MgBeGaF7 [P213] by a hybrid's calculation of manganese's light (HSE06 ΔSCF on r²SCAN+U's structure, scaled to measurement) -> energy of Mn²⁺'s emission 2.49 eV
cubic magnesium hafnium fluoride (MgHfF6) [Fm-3m, no. 225] by a hybrid's calculation of manganese's light (HSE06 ΔSCF on r²SCAN+U's structure, scaled to measurement) -> energy of Mn²⁺'s emission 2.197 eV
rhombohedral calcium hexafluorosilicate [R-3, no. 148] by a hybrid's calculation of manganese's light (HSE06 ΔSCF on r²SCAN+U's structure, scaled to measurement) -> energy of Mn²⁺'s emission 2.45 eV
post-perovskite CaPtO3 by a hybrid's calculation of manganese's light (HSE06 ΔSCF on r²SCAN+U's structure, scaled to measurement) -> energy of Mn²⁺'s emission 2.162 eV
ZnGa2S4 [I-42m] by a hybrid's calculation of manganese's light (HSE06 ΔSCF on r²SCAN+U's structure, scaled to measurement) -> energy of Mn²⁺'s emission 1.95 eV